Calculated properties

## ZrW2 [Fd-3m]
DFT-PBEsol results
electron-phonon resistivity at 300 K: 11.5 μΩ·cm

## LiNbO3-type LiUO3
DFT-r2SCAN results
rigidity modulus: 59 GPa
tensile modulus: 147 GPa

## CaCuTeF [P4/nmm]
DFT-r2SCAN results
mass density: 5.52 g/cm3
ΔE vs. competing phases: 43 meV atom⁻¹
cohesive energy: 4.33 eV per atom

## tetragonal ZnF2, +3% biaxial (001) strain at constant perpendicular cell length
PET-OMAD-S (machine-learned potential) results
strain energy: 12.50 meV atom⁻¹
direction-averaged in-plane stress σ_ip (positive for tension): 5.191 GPa

## LaIrAlSi [Cmcm]
isotropic Eliashberg theory in PBEsol results
superconducting transition temperature from isotropic Eliashberg theory: 3.8 K

## AgC4N3 [P-1]
DFT-HSE06 results
computed bandgap: 3.89 eV

## calcite CaCO3
r²SCAN+rVV10 results
computed E_g^dir: 5.91 eV

## Ba3Sr2Fe3O12 [R3m]
r²SCAN+U results
formation energy per atom: -2.22 eV per atom

## In2AlAsTe3 [Pm]
DFT-PBE results
formation energy per atom: -0.33 eV per atom

## PdBi2 [I4/mmm]
DFT-r2SCAN results
energy width of the hyperbolic regime: 0.00 eV
chroma in the L*a*b* color space: 2
color coordinate L*: 82
CIELAB red–green component: -1
CIELAB yellow-blue coordinate b*: -1
minimum plasma energy over polarizations: 5.44 eV

## anti-K2NiF4-type Ca4P2O
DFT-r2SCAN results
magnetization M: 0.00 μB per atom

## Ga3AlSb4 [P-4m2]
DFT-PBEsol results
computed lowest direct band-gap energy E_dir: 0.281 eV

## SnTa2O7 [I-4m2]
DFT-HSE06 results
computed E_g^dir: 4.66 eV

## Rb2MnCl4 [I4/mmm]
r²SCAN+U fit to orders results
spin-wave bandwidth (total-energy mapping method): 11 meV
Weiss constant from a fit to ordered spin states: -119 K
spin-wave speed c from a spin model fitted to the energies of magnetic orderings: 6.1 km/s
mean-field Néel temperature T_N from energy mapping: 109 K

## FeCo3 [Pm-3m], (111) face, 6.0 Å thin film
vdW-DF-cx results
electron work function: 4.90 eV

## AlB2N3 [I-4m2], -0.5% biaxial strain in the (100) plane
HSE06@PBE results
computed bandgap: 4.53 eV

## zinc-blende SnSi
DFT-PBEsol results
remark: doubtful
mean coefficient of linear thermal expansion at T = 300 K: 4.437 10⁻⁶/K

## high-temperature clinoenstatite (MgSiO3) [C2/c]
DFT-r2SCAN results
mass density: 3.10 g/cm3
ΔE vs. competing phases: 7 meV atom⁻¹
cohesive energy: 6.04 eV per atom
expt.: MgSiO3 (phase not stated): density = 3.19 g/cm³ (monoclinic)

## Ti2GaN MAX phase
DFT-r2SCAN results
mass density: 5.78 g/cm3
ΔE vs. competing phases: -42 meV atom⁻¹
cohesive energy: 5.57 eV per atom
electronic density of states at the Fermi level N(E_F): 0.41 per eV per atom
expt.: density = 5.75 g/cm³ (theoretical density from lattice parameters)

## K2NaYF6 double perovskite
DFT-PBE results
rigidity modulus: 17.9 GPa
tensile modulus: 46 GPa

## greenockite (CdS)
PBE+D3(BJ) results
volume per atom: 25.6 Å³/atom
expt.: volume = 25.12 Å³/atom (diffraction)

## Li3Cr3Te4I4 [R3m]
DFT-r2SCAN results
remark: the magnetic order is undecided
min(E_non-FM) − E_FM: 0.0 meV per magnetic atom

## K8Cr4UO18(NO3)2 [P-1]
r²SCAN, of the electrons alone, at long wavelengths results
real part of the refractive index: 1.662
n_max − n_min: 0.117

## Ba3LaP3 [R3c]
DFT-HSE06 results
computed bandgap: 1.54 eV